Calculated properties

When the O self-interstitial in n = 2 Ruddlesden–Popper Ti2Sr3O7 is calculated with hybrid DFT (HSE06), the ε(1+/0) − E_v is 0.76 eV, the E_c − ε(1+/0) is 2.70 eV, the ε(0/2-) − E_v is 2.40 eV and the E_c − ε(0/2-) is 1.06 eV. When ZnRhW (P4/nmm, #129) is calculated with DFT (r2SCAN), the imaginary dielectric function ε_2 (interband only) at 0.5 eV is 23, the imaginary dielectric function ε_2 (interband only) at 0.75 eV is 28, the imaginary dielectric function ε_2 (interband only) at 1 eV is 30, the imaginary dielectric function ε_2 (interband only) at 1.25 eV is 38, the imaginary dielectric function ε_2 (interband only) at 1.5 eV is 41 and the imaginary dielectric function ε_2 (interband only) at 2 eV is 38. When PtCs2ICl3 (Amm2, #38) is calculated with r2SCAN+rVV10, the energy separation between the two highest valence bands is 0.17 eV. We ran DFT (r2SCAN) on potassium biselenite (KHSeO3) (P-1, #2) (calculated at 300 K) and found that its wavenumber below which vibrational modes carry 50% of the heat current is 46 cm^-1. When Cs4I3Cl (Cmmm) is calculated with r2SCAN+rVV10, the Cs 5p electron count per atom (filled states) is 6.0, the Cs 5p-band center vs. VBM (occupied states) is -6.91 eV, the I 5p electron count per atom (filled states) is 5.8, the I 5p-band center vs. VBM (occupied states) is -0.43 eV, the Cl 3p electron count per atom (filled states) is 5.8 and the Cl 3p-band center vs. VBM (occupied states) is -1.14 eV. We ran r2SCAN with spin–orbit coupling on ZnCaSrAsP (Cmc21, #36) (remark: The undoped crystal's own electrons and holes change the coefficient by 10 μV/K or more up to 10¹⁸ per cm³ at 900 K, and the second set's often at heavier doping and lower temperature too. Those values hang on the gap, and on giving electrons and holes the same relaxation time. r2SCAN usually makes a gap too narrow. HSE06 gives these bands a gap of 1.39 eV) and found that its equilibrium electron-hole pair density of the undoped crystal at 600 K is 8.5e+14 cm⁻³ and its equilibrium electron-hole pair density of the undoped crystal at 900 K is 6.2e+16 cm⁻³. When Cu5Ir5La2 (Pmmm, #47) is calculated with DFT (r2SCAN), the Cu 3d electron count per atom (filled states) is 9.6 and the centroid of the occupied Cu 3d PDOS (E_F = 0) is -3.21 eV. We ran hybrid DFT (HSE06) on In-site Eu in ordered In0.75Ga0.25P (P-43m, #215) and found that its ε(0/1-) − E_v is 0.68 eV and its E_c − ε(0/1-) is 0.89 eV. When PbInSr2P (P21/m, #11) is calculated with r2SCAN+rVV10, the onset of interband transitions is 0.74 eV, the fraction of incident sunlight absorbed by an opaque specimen is 56 %, the visible light transmission (VLT) through a 10 nm film is 30 %, the energy width ΔE of the hyperbolic window is 0.00 eV and the average interband dielectric loss factor ε″ over the 800–2500 nm band is 9.2. When Sn3Ti2S4Se6 (P3m1, #156) is calculated with r2SCAN+D3(BJ) (remark: without LO-TO splitting), the top zone-centre optical mode is 347 cm^-1. We ran vdW-DF-cx on rubidium tetrachlorocuprate(II) (Rb2CuCl4) (Cmce, #64) and found that its V/N is 27.6 A^3/atom. In the lab, it shows a volume of 28.70 Å³/atom (diffraction). When Ba2SrSn2Sb4 (C2/m) is calculated with r2SCAN+rVV10, the Ba 5d contribution to N(E_F) in states per eV per Ba atom is 0.28, the Sr 4d contribution to N(E_F) in states per eV per Sr atom is 0.12, the Sn 5s contribution to N(E_F) in states per eV per Sn atom is 0.19, the Sn 5p contribution to N(E_F) in states per eV per Sn atom is 0.21, the Sb 5s contribution to N(E_F) in states per eV per Sb atom is 0.027 and the Sb 5p contribution to N(E_F) in states per eV per Sb atom is 0.25. When Co3YO6 (C2/m, #12) is calculated with r2SCAN+U, the percent a-axis strain at 1% volumetric strain is 0.28, the relative change in lattice constant b (%) for a volume expansion of 1% is 0.28 and the percent c-axis strain at 1% volumetric strain is 0.43. We ran r2SCAN+rVV10 on Sn-site Ni in A15 niobium stannide (Pm-3n, #223) (1/8 substitution) and found that its electronic density of states near the Fermi level (within about 0.4 eV) is 1.095 states/eV per atom. We ran SevenNet-l3i5 (machine-learned potential) on rubidium hexachlorotellurate(IV) (Rb2TeCl6) (I4/m, #87) and found that its ΔE_f is -1.33 eV/atom. Experiment gives Rb2TeCl6 (Fm-3m) a formation enthalpy of -1.425 eV/atom (single crystal, 298 K). We ran DFT (r2SCAN) on the 193Ir Mössbauer spectrum of IrCoCa2N2 (Pmmm, #47) and found that its δ(Ir) relative to metallic Ir is 1.72 mm/s.